Q: What does BEEF-vdW give for tetragonal Ta8Ru3Zn in #123?
A: The cell volume per atom is 17 A^3/atom.

Task: estimate the MS-B86bl result for tetragonal TiTa2Cu in #99.
Answer: cell volume per atom 16 A^3/atom

Q: What does LDA+SOC give for trigonal MgSc2GeO6 in #164 (biaxially strained by -1.6% in the (0001) plane)?
A: The cell volume per atom is 11 A^3/atom.

Q: What does TPSS give for tetragonal Mg6LaTi in #123 (remark: not the ground state)?
A: The cell volume per atom is 23 A^3/atom.

Task: estimate the r2SCAN result for scheelite ScPO4.
Answer: cell volume per atom 10 A^3/atom
When ScPO4 (I41/amd) is measured, the volume is 10.43 Å³/atom (diffraction).

Q: What does r2SCAN give for CdZn4Se4S in Imm2?
A: The cell volume per atom is 23 A^3/atom.

Task: estimate the r2SCAN result for orthorhombic V12PtGe3 in #47.
Answer: cell volume per atom 13 A^3/atom

Q: What does r2SCAN give for La2Pd15Ag2 in R-3m?
A: The cell volume per atom is 17 A^3/atom.

Q: What does r²SCAN+rVV10 give for orthorhombic Rb2AuSb in #63?
A: The cell volume per atom is 37 A^3/atom.

Task: estimate the HSE06 result for monoclinic AlIn2GaP3Sb in #6.
Answer: cell volume per atom 25 A^3/atom

Task: estimate the r²SCAN+rVV10 result for cubic PbTiO3 in Pm-3m.
Answer: cell volume per atom 12 A^3/atom
Experiment gives PbTiO3 (P4mm) a volume of 12.63 Å³/atom (diffraction).

Q: What does r2SCAN give for Ni2PtSi6 in C2/c?
A: The cell volume per atom is 14 A^3/atom.

Q: What does WC give for tetragonal Hg2SnGeP4 in #82?
A: The cell volume per atom is 24 A^3/atom.

Task: estimate the HSE06 result for rhombohedral KSrY(BO3)2 in #160.
Answer: cell volume per atom 13 A^3/atom

Task: estimate the r2SCAN result for Rb2CdThO4 in P2/m.
Answer: cell volume per atom 18 A^3/atom

Task: estimate the PBEsol result for rhombohedral LiN3 in #166.
Answer: cell volume per atom 11 A^3/atom

Task: estimate the optB86b-vdW result for MnP-type PtGe in #62.
Answer: cell volume per atom 17 A^3/atom
When it is measured, the volume is 16.14 Å³/atom (diffraction).

Task: estimate the LDA result for cubic NiRhPdGa in #216.
Answer: cell volume per atom 13 A^3/atom

Task: estimate the r2SCAN result for Zr4N5 in I4/m.
Answer: cell volume per atom 13 A^3/atom

Q: What does revTPSS give for tetragonal MnCo in #123?
A: The cell volume per atom is 11 A^3/atom.

Task: estimate the r²SCAN+rVV10 result for monoclinic CuHgGaTe3 in #8.
Answer: cell volume per atom 29 A^3/atom

Q: What does r2SCAN give for cubic Ag2CuSn in #216?
A: The cell volume per atom is 17 A^3/atom.

Q: What does MACE-MPA-0+D3(BJ) (machine-learned potential) give for triclinic BaSiTe3 in #2?
A: The cell volume per atom is 35 A^3/atom.

Task: estimate the rev-vdW-DF2 result for rhombohedral HfS2 in #166 (uniaxial strain ∥ [0001]: +0.5%).
Answer: cell volume per atom 23 A^3/atom